Measured properties

composition & method & volume of the conventional unit cell [Å³] \\
\hline
Sr2MgReO6 (tetragonal ordered double perovskite, I4/m, Z = 2, 300 K, synchrotron powder x-ray diffraction) & experiment & 247.1 \\
LiSrCrF6 (LiCaAlF6 type, P-31c, Z = 2) & experiment & 239.3 \\
NdOF (β, rhombohedral, R-3m, hexagonal axes, 18 atoms per cell) & experiment & 266.6 \\
Li3P (Na3As type, P63/mmc, Z = 2) & experiment & 120.1 \\
SiC (β, F-43m, 8 atoms per cell) & experiment & 82.77 \\
Cu6SnWS8 (F-43m, Z = 4, polycrystal, micro X-ray diffraction) & experiment & 1266 \\
Ta2NiS5 (orthorhombic, Cmcm, Z = 4, earlier experimental structure determination) & experiment & 626.2 \\
BaMg2Sb2 (P-3m1, 5 atoms per cell, diffraction) & experiment & 159.6 \\
Au4Mn (Ni4Mo type, ordered, I4/m, 10 atoms per cell, X-ray powder diffraction) & experiment & 167.9 \\
PrP (NaCl type, Fm-3m, 8 atoms per cell, 298 K) & experiment & 202.3 \\
Te6Br2O11 (Cmcm, 76 atoms per cell, diffraction) & experiment & 1286 \\
YbVO4 (I41/amd, Z = 4) & experiment & 309.9 \\
Al2O3 (R-3c, hexagonal axes, Z = 6, diffraction) & experiment & 255.9 \\
Ba3NbFe3Si2O14 (langasite, P321, 23 atoms per cell, 300 K, x-ray powder diffraction) & experiment & 329.3 \\
Cr2Al (C48 type, I4/mmm, 6 atoms per cell) & experiment & 78.03 \\
PbO2 (tetragonal, P42/mnm, Z = 2) & experiment & 83.98 \\